Task: estimate the r2SCAN+U result for NiNbF6 (space group P-1, no. 2).
Answer: highest magnetic moment on any atom 1.73 Bohr magnetons and magnetization 0.00 T

Task: estimate the r2SCAN+D4 result for LiCd2Cl5 (space group P3m1, no. 156).
Answer: lowest optical phonon frequency at Γ 21 cm-1, top of the phonon spectrum at Γ with the LO–TO correction applied 479 cm-1 and smallest eigenvalue of the total (electronic + ionic) static dielectric tensor 6.91

Task: estimate the optB88-vdW result for LaSCl (space group P4/nmm, no. 129).
Answer: theoretical minimum direct energy gap 1.090 eV

Q: What does PET-MAD-S 1.6 (machine-learned potential) give for calcite-type ZnCO3?
A: The cell volume per atom is 9.3 Å3/atom.
As measured, it has a volume of 9.39 Å³/atom (diffraction).

Q: What does rev-vdW-DF2 give for NaOH·H2O (space group Pc, no. 7)?
A: The stabilisation energy of the polar phase relative to the non-polar reference is 9.3 meV atom⁻¹ and the energy barrier for polarization reversal is 9.3 meV atom⁻¹.

Task: estimate the r2SCAN+rVV10 result for shandite-type Pd3Pb2S2.
Answer: width of the energy window where the principal components of Re ε differ in sign 0.00 eV, C* (CIE L*C*h) 1, CIE L* 74, red–green coordinate a* 0.00, CIELAB b* -1 and minimum plasma energy over polarizations 1.74 eV

Q: What does DFT-r2SCAN give for YRuSi (space group Pnma)?
A: The total magnetic moment per atom is 0.00 μB/atom.

Task: estimate the GW (G0W0@r2SCAN) result for ThNBr (space group P4/nmm) (start: r²SCAN).
Answer: theoretical band gap Eg 4.25 eV

Task: estimate the DFT (LDA) result for BaCd3F8 (space group Pm-3m, no. 221).
Answer: E_f -2.71 eV/atom

Task: estimate the r2SCAN+rVV10 result for zavaritskite (BiOF).
Answer: density ρ 9.45 g/cm^3, decomposition energy ΔEd (compound minus competing phases) -33 meV atom⁻¹ and E_coh 4.11 eV/atom
Experiment gives it a density of 9 g/cm³ (zavaritskite, measured specific gravity).

Task: estimate the r2SCAN+rVV10 result for Y3IrBr3 (space group P21/m, no. 11).
Answer: E_f -1.58 eV/atom

Task: estimate the r2SCAN+rVV10 with independent particles and HSE06's gap, where absorption reaches 1 per μm result for Al3AsSe3 (space group Cm) (remark: 1.10 eV above the gap).
Answer: photon energy at which the absorption coefficient reaches 1 μm⁻¹ 3.08 eV

Q: What does r2SCAN+rVV10 give for Cs2NaUBr6 (space group Fm-3m, no. 225) (remark: the magnetic order is undecided)?
A: The highest magnetic moment on any atom is 2.75 Bohr magnetons, the magnetization is 0.09 T and the FM stabilisation energy against the most favourable competing order is 0.0 meV per magnetic atom.

Task: estimate the r2SCAN+U result for Ba2CaWO6 (space group Fm-3m).
Answer: E_f -3.07 eV/atom

Task: estimate the r2SCAN+rVV10 result for TlNi2S3 (space group Cmcm, no. 63).
Answer: cell volume per atom 19.1 Å3/atom

Q: What does DFT-r2SCAN give for Ge incorporated on the Si sublattice in pyrite-type SiP2 (space group Pa-3, no. 205) (1 in 8)?
A: The average DOS within approximately ±0.4 eV of the Fermi level is 0.115 states/eV per atom.